Simulation summary

r²SCAN gives NaUO3 [Pnma] a volume of 14.1 Å³ per atom. Measurements on NaUO3 (Pnma) find a volume of 14.11 Å³/atom (diffraction).

HSE predicts that SrCa(O$_2$)$_2$ [P2/c] has a volume of 13.9 Å³ per atom.

GGA-PBE gives ThCu$_2$P$_2$ [P-3m1] a volume of 18.2 Å³ per atom. In experiments on it, the volume is 18.18 Å³/atom (diffraction).

GGA-PBEsol gives caesium silver bismuth bromide double perovskite (at 1.5 GPa) a volume of 33.4 Å³ per atom.